Calculated properties

Crystal & Symmetry & System & Theory & Remark & Result & experiment \\
\hline
Mo2SiP & P-6m2 & - & DFT (PBEsol) & - & elastic Debye temperature θ$_D$ 578.1 K & - \\
W$_2$Os$_2$Ir & Cmcm, No. 63 & - & r2SCAN meta-GGA & - & density ρ 21.15 g cm⁻³; energy relative to the most stable decomposition products 89 meV per atom; E$_{coh}$ 7.95 eV/atom; D(E$_F$) 0.70 per eV per atom & - \\
Rb$_3$SbBrCl$_5$ & P1, No. 1 & - & r2SCAN+rVV10 & - & ΔH$_f$ -1.76 eV/atom & - \\
CdZnS2 & P-4m2 & - & HSE06 hybrid DFT & - & calculated smallest direct gap 2.639 eV & - \\
KNa3Cl4 & Pm-3m & - & PET-OMAD-S (machine-learned potential) & - & Hill-averaged shear modulus G$_H$ 13.13 GPa; Young's modulus E in the Hill approximation 33.09 GPa; frequency of the highest optical mode at Γ in the computed cell 235.6 cm-1; VRH Poisson's ratio 0.260; polycrystalline longitudinal sound velocity 4.385 km s⁻¹; transverse acoustic velocity v$_T$ in polycrystalline form 2.496 km s⁻¹ & - \\
La$_2$Au$_4$AgAl & R$\bar{3}$m, No. 166 & - & optB86b-vdW & doubtful: it includes the strain energy of another functional's geometry & ΔH$_f$ -0.63 eV/atom & - \\
BaCo$_4$SnO$_7$ & I$\bar{4}$, No. 82 & - & r2SCAN+U & - & magnetic moment per atom 0.00 Bohr magnetons per atom & - \\
CaRhHgH & P$\bar{6}$m2, No. 187 & - & phonons alone in r2SCAN, at 300 K & - & electronic mean free path ℓ at room temperature calculated with r²SCAN 13.7 nm & - \\
CaMg2F6 & Pnma & - & a hybrid's calculation of manganese's light (HSE06 ΔSCF on r2SCAN+U's structure, scaled to measurement) & - & Mn²⁺ emission energy 2.52 eV & - \\
Li$_9$BN$_4$ & C2/m, No. 12 & - & r2SCAN meta-GGA & - & V/N 9.6 Å3/atom & - \\
CdRuBr$_6$ & C2, No. 5 & double counting: following, kelvin: 600 & PBEsol+DMFT at 600 K, paramagnetic & - & calculated energy gap of the paramagnetic state from dynamical mean-field theory 0.0 eV; largest long-lived local moment of the paramagnet along a single axis from dynamical mean-field theory 1.7 Bohr magnetons; largest single-axis instantaneous local moment from dynamical mean-field theory 2.10 Bohr magnetons & - \\
Cu$_2$Ga$_3$Se$_4$Br$_3$ & Pm, No. 6 & - & r2SCAN+D4 & - & magnetic moment per atom 0.00 Bohr magnetons per atom & - \\
MnOsO$_4$ & C2/m, No. 12 & - & r2SCAN+U & - & calculated band gap 0.36 eV & - \\
HgTeO3 & Aem2 & - & r2SCAN, of the electrons alone, at long wavelengths & - & birefringence 0.251; real part of the refractive index 2.402 & - \\
YPd$_2$Be$_5$ & P$\bar{6}$m2, No. 187 & - & a learned potential, harmonic, on a structure that the potential relaxed and DFT didn't & - & lowest Γ-point optical phonon frequency from a machine-learned potential (negative if imaginary) 107 cm-1; maximum phonon frequency at Γ from a machine-learned interatomic potential (no NAC) 699 cm-1; lowest vibrational wavenumber among modes that double the unit cell (machine-learned force field, negative when imaginary) 73 cm-1; frequency of the most unstable phonon mode with a machine-learned interatomic potential (negative, or 0 if all modes are stable) 0 cm-1; upper limit of the phonon spectrum predicted by an ML potential 699 cm-1; average phonon frequency from a machine-learning interatomic potential 328 cm-1 & - \\
BaCaLu2O5 & Cmcm & - & HSE06 hybrid DFT & - & calculated band gap 4.75 eV & - \\
KCoTiO$_4$ & P2$_1$/m, No. 11 & - & r2SCAN+rVV10 & - & density ρ 3.87 g cm⁻³; energy relative to the most stable decomposition products 38 meV per atom; E$_{coh}$ 5.54 eV/atom & - \\
Cu2 S4 Ti1 Zn1 & Pmn2$_1$, No. 31 & - & r2SCAN meta-GGA & - & density ρ 4.05 g cm⁻³; energy relative to the most stable decomposition products 40 meV per atom; E$_{coh}$ 4.12 eV/atom & - \\
Cs$_7$Au$_3$Sn$_4$ & P$\bar{4}$3m, No. 215 & - & DFT (PBE) & - & density ρ 4.27 g cm⁻³; E$_{coh}$ 2.12 eV/atom & - \\
scandium niobate & P$\bar{4}$m2, No. 115 & - & GW (G0W0@PBE) & - & calculated band gap 2.92 eV & ScNbO4 (monoclinic wolframite-type, P2/c): band gap 4.8 eV (powder, UV-vis diffuse reflectance) \\
Ag$_3$BiS$_3$ & R3c, No. 161 & - & r2SCAN meta-GGA & - & density ρ 6.53 g cm⁻³; energy relative to the most stable decomposition products 15 meV per atom; E$_{coh}$ 3.04 eV/atom & - \\
Ga$_2$Al$_2$SnO$_8$ & C2/m, No. 12 & - & DFT (PBEsol) & - & static ε$_r$ 9.7 & - \\
ordered W$_{0.5}$Mo$_{0.5}$ & P2$_1$/m, No. 11 & - & DFT (PBEsol) & - & mean bond length between the W site and its 14 nearest neighbours 2.901 Å & - \\
ordered Ga$_{0.5}$Al$_{0.5}$Sb & R$\bar{3}$m, No. 166 & - & DFT (PBEsol) & - & min. optical phonon freq. at Γ (imag. as negative) 79.74 cm-1 & - \\